Calculated properties

According to r²SCAN, w-BN in P63mc (at 7.5 GPa) has a mean atomic volume of 5.8 Å^3/atom. In the lab, BN (F-43m) at ambient pressure shows a volume of 5.91 Å³/atom (diffraction).

At the GGA-PBEsol level, TaP in I4<sub>1</sub>md shows a mean atomic volume of 15.5 Å^3/atom.

According to r²SCAN, NaFeMoO5 in C2/c has a mean atomic volume of 13.1 Å^3/atom.

At the r2SCAN+rVV10 level, KIr2Te2 in I4/mmm shows a mean atomic volume of 22.8 Å^3/atom.